Simulation summary

* potassium tin selenide (K$_2$SnSe$_3$) [P-1, #2]: r2SCAN+rVV10 single-crystal elastic constant C44 12.5 GPa, single-crystal elastic constant C55 6.2 GPa, single-crystal elastic constant C66 5.6 GPa, single-crystal elastic constant C14 2.0 GPa, single-crystal elastic constant C15 -3.3 GPa, single-crystal elastic constant C16 -2.7 GPa
* MgRhPt2 [P4/mmm]: r2SCAN meta-GGA electron occupation of the 4d subshell per rhodium atom 8.5, DOS-weighted average of E − E$_F$ over occupied Rh 4d states -2.31 eV, electron occupation of the 5d subshell per platinum atom 9.0, DOS-weighted average of E − E$_F$ over occupied Pt 5d states -3.54 eV
* Mg2O(SO4) [C2/m]: HSE06 hybrid DFT theoretical smallest valence-to-conduction band separation at the same k-point 6.51 eV, theoretical band gap with SOC 6.51 eV
* monoclinic lithium metaborate: HSE06 hybrid DFT theoretical VBM–CBM gap 7.46 eV [lab value: optical gap = 7.56 eV (vacuum-UV transmission cutoff)]
* 1T-HfSe2 [P-3m1]: r2SCAN+rVV10 orientation-averaged linear expansion coefficient α(300 K) 12.9 10⁻⁶/K, fully quasi-harmonic thermal expansion coefficient at 300 K 14.4 10⁻⁶/K, Grüneisen parameter γ at 300 K 0.69, thermal pressure coefficient at 300 K 1.1 MPa/K, relative volume increase due to zero-point motion 0.31 % of volume, equilibrium volume at 300 K 25.53 Å³/atom
* lithium strontium phosphide (Li$_4$SrP$_2$) [R-3m, #166], O dopant on a P site, in the growth regime where the defect forms most readily: r2SCAN with HSE06 band edges defect formation energy at mid-gap 1.18 eV
* Cu3Au-type MnNi$_3$, absolute temperature 300 K: r2SCAN meta-GGA third-order anharmonic force in classically sampled thermal configurations as a percent of the harmonic force 14, four-phonon percentage of the total scattering rate of heat-carrying phonons 12, wave-like tunneling share of κ$_L$ in percent 1
* Ce3 Ge2 Si1 [Cmcm, #63], (010) surface: RPBE DFT-RPBE adsorption energy E$_{ads}$ of N -1.02 eV
* LaYIr2Ga2 [P-3m1]: r2SCAN meta-GGA volume 20.9 Å³/atom
* copper molybdenum selenide (Cu$_2$MoSe$_4$) [P-42m, #111]: r2SCAN+rVV10 shifted to the HSE06 gap ordinary refractive index at 589 nm 3.78, refractive index n$_c$ at 589 nm 3.37
* Ca-Rh-In compound CaRh$_2$In$_2$ [P4/mbm, #127], (100) surface, outermost layer half a layer of Ca, subsurface RhIn: r2SCAN meta-GGA out-of-plane displacement of outer calcium atoms (positive away from the slab centre) -0.18 Å
* Y3MgZn4 [R-3m], (10-11) surface, ending in half a plane of Mg over Zn: r2SCAN meta-GGA E$_{surf}$ 1.32 J/m2
* manganese chromium fluoride (MnCrF$_5$) [C2/c, #15]: HSE06 hybrid DFT largest atomic spin magnetic moment 4.658 μ_B
* nickel manganese niobium oxide (Ni$_3$Mn$_2$NbO$_8$) [C2/m, #12]: r2SCAN+U bulk modulus K 161 GPa
* W8Cr [I4/mmm]: r2SCAN meta-GGA bulk modulus K 312 GPa
* C$_7$H$_6$ClNO$_5$ [P-1, #2]: r2SCAN+rVV10 shifted to the HSE06 gap static refractive index n(0) 1.80, high-frequency dielectric constant 3.23, real refractive index (589 nm) 1.86, optical anisotropy Δn in the long-wavelength limit 0.447, optical anisotropy Δn (589 nm) 0.522, Abbe's number 14
* Mn-Co compound Mn$_8$Co [I4/mmm, #139]: MEAM (force field) (remark: not the ground state) volume 12.2 Å³/atom
* NiMnSe2 [P-3m1], at 600 K: r2SCAN meta-GGA median free path of the heat carriers 3.4 nm, median group velocity of heat-carrying phonons 2.3 km/s, median relaxation time of heat-carrying phonons 1.5 ps
* Fe-Zn compound FeZn$_3$ [P6$_3$/mmc, #194]: r2SCAN meta-GGA ω$_p$ 3.12 eV, root mean square (RMS) electron velocity on the Fermi surface 3.97 ×10⁵ m/s, bulk resistivity × electron mean free path 25.2 ×10⁻¹⁶ Ω m², minimum plasma energy ħω_p 2.55 eV, plasma frequency along the direction where it is highest 3.36 eV, electrical resistivity times electron mean free path (ρ·λ) for transport along the best axis 22.6 ×10⁻¹⁶ Ω m²
* titanium lead oxide (Ti$_3$PbO) [Pm-3m, #221]: AM05 volume 14.8 Å³/atom
* mercury zinc selenide (HgZnSe$_2$) [Pmn2$_1$, #31]: r2SCAN+rVV10 effective mass of electrons 0.06 m_e
* Li2BiSbS2Cl4 [Amm2]: r2SCAN+D3(BJ) (remark: doubtful: two programs disagree under rev-vdW-DF2) volume 21.4 Å³/atom
* CsIBr2 [R-3m], (11-20) surface, 12.8 Å film: DFT (PBEsol) E$_{surf}$ 0.07 J/m2
* BeCd2Se3 [P3m1]: GW (G0W0 from r2SCAN) theoretical minimum direct energy gap 1.969 eV